With DFT (r2SCAN), we obtain for Sr4AgF10 (R-3m) a theoretical density of 4.61 g cm⁻³. Calculations on BeAl2O4(100) with a Cd(0001) overlayer with r2SCAN+rVV10 yield a separation between the metal and substrate slabs of 2.07 Å. Calculations on a Ba2ZnO3(10-1) slab (#15) (BaZn-terminated, with BaO2 beneath, from the bulk band edges) with DFT (r2SCAN) yield a surface EA of 0.09 eV. With r2SCAN+rVV10, we obtain for InGa2PaBr8 (#10) a rigid-layer exfoliation energy of 12.3 meV/Å², a basal spacing of the crystal of 4.89 Å and a shortest interatomic distance between layers of 3.19 Å. With HSEsol+SOC, we obtain for an Ag2AuVS4(100) slab (#121) (8.3 Å thin film) (remark: doubtful: this k-mesh is coarse for a metal) a surface EA of 5.51 eV. With DFT (r2SCAN), we obtain for Sr2ZnNpO6 (#12) a me* of 20.00 m0. With DFT (r2SCAN), we obtain for Pr4O4Se3 (#38) (at T = 300 K) a phonon frequency at which cumulative κ_lat reaches 50% of the total of 54 1/cm and a phonon frequency at which cumulative κ_lat reaches 90% of the total of 172 1/cm. With DFT (r2SCAN), we obtain for Ag2Zr(PO4)2 (#147) a formation energy of -2.23 eV atom⁻¹. Calculations on cubic CsFeO2 with r2SCAN+U yield a maximum spin moment within an atomic sphere of 3.64 Bohr magnetons. As measured, CsFeO2 (Pbca) has an ordered moment of 3.9 μB (for Fe, neutron powder diffraction). With DFT (r2SCAN), we obtain for Zn2GeSiAs4 (I-42m) an rms thermal displacement of Zn atoms parallel to c at 298 K of 0.102 Å, a u_rms,⊥c(Zn, 298 K) of 0.102 Å, an rms thermal displacement of Ge atoms parallel to c at 298 K of 0.089 Å, a u_rms,⊥c(Ge, 298 K) of 0.085 Å, an rms thermal displacement of Si atoms parallel to c at 298 K of 0.087 Å and a u_rms,⊥c(Si, 298 K) of 0.084 Å. Calculations on BaMg2(AsO4)2 (R-3) with hybrid DFT (HSE06) yield a high-frequency dielectric constant of 2.90, a real part of the refractive index of 1.70, a linear birefringence of 0.015, an electronic zero-frequency reflectivity R(0) of 0.068 and a high-frequency polarizability α∞ of 15.7 Å³ per formula unit. With PBE0, we obtain for a Mg-on-Zn substitution neighboring a Sn-on-Zn substitution in wurtzite zinc oxide a binding energy of the complex (positive = bound) for Mg_Zn^{0} + Sn_Zn^{2+} ⇌ (Mg_Zn-Sn_Zn)^{2+} of -0.01 eV and a binding energy of the complex (positive = bound) for Mg_Zn^{0} + Sn_Zn^{+} ⇌ (Mg_Zn-Sn_Zn)^{+} of -0.02 eV. With SevenNet-l3i5 (machine-learned potential), we obtain for Fe3CoPt4 (P4/mmm) a formation energy of -0.14 eV atom⁻¹. Calculations on Ca2RhSnO6 (#14) (at T = 300 K) with DFT (r2SCAN) yield a lattice thermal conductivity κL of 7.4 W m⁻¹ K⁻¹, a κL (isotopically pure) of 7.4 W m⁻¹ K⁻¹, a lattice thermal conductivity at a grain size of 100 nm of 5.0 W m⁻¹ K⁻¹, a phonon thermal diffusivity of 2.7 mm²/s, a volumetric heat capacity at constant volume of 2.76 MJ/(m³ K) and a heat-capacity-weighted mean anharmonic linewidth relative to frequency (%) of 1.6. Calculations on Rb2Th2S5 (#64) (at T = 300 K) with r2SCAN+rVV10 yield a κ-weighted median phonon group velocity for transport along the most conductive direction of 1.9 km/s and a median phonon lifetime (heat-carrying modes, κ_max direction) of 12 ps. With DFT (r2SCAN), we obtain for lithium aluminum molybdate (LiAlMo2O8) (#2) an electron-phonon contribution to the band gap temperature coefficient at 300 K (fixed lattice) of -1.55 meV/K, a constant-volume zero-point band-gap renormalisation of -943 meV and a constant-volume vibrational band-gap renormalisation at 300 K of -1257 meV. With DFT (r2SCAN), we obtain for FeCr2Te4 (#12) a tellurium 5p occupation number per atom of 4.5 and a barycentre of the filled part of the Te 5p band referenced to the Fermi energy of -3.32 eV. Calculations on the (010) surface of KNaMg3O4 (Cm) with DFT (r2SCAN) yield a surface energy γ of 1.13 J/m². Calculations on an In0.25Ga0.75As0.625Sb0.375/GaP0.0625Sb0.9375 heterostructure, strained to GaP0.0625Sb0.9375 (001) with HSE06 with spin–orbit coupling yield a CBO (GaP0.0625Sb0.9375 relative to In0.25Ga0.75As0.625Sb0.375) of 0.525 eV, a VBO (In0.25Ga0.75As0.625Sb0.375 relative to GaP0.0625Sb0.9375) of -0.118 eV, a theoretical Eg(In0.25Ga0.75As0.625Sb0.375) of 0.208 eV and a theoretical Eg(GaP0.0625Sb0.9375) of 0.616 eV. With r2SCAN+U, we obtain for Ca2LaMoO6 (#2) a shear elastic modulus of 56.4 GPa, a modulus of elasticity in tension of 147 GPa, a Poisson's ratio of 0.30, a theoretical density of 4.54 g cm⁻³, an incompressibility K of 119 GPa and a universal anisotropy of 0.27. With r2SCAN+rVV10, we obtain for icosahedral boron arsenide (B6As) a net spin moment of 0.00 μB/atom. Calculations on Sr5Bi3O (I4/mcm) with hybrid DFT (HSE06) yield a theoretical E_gap of 0.13 eV. With r2SCAN+rVV10, we obtain for TeO2(101) with an Au(001) overlayer (remark: this method failed a lab check: a work of adhesion's change between two substrates) a reversible work per unit area to separate the interface into two free surfaces of 0.60 J/m², a work of adhesion (limited to the metal's work of cohesion) of 0.60 J/m² and a contact angle (CA) of 125 °. With DFT (PBEsol), we obtain for a (11-20) film of YHfP2 (about 8 Å thick (on the ordered crystal's own axes), with Lu for the outermost Y) a density of electronic states g(E) within roughly 0.2 eV on either side of the Fermi level of 0.431 states/eV per atom.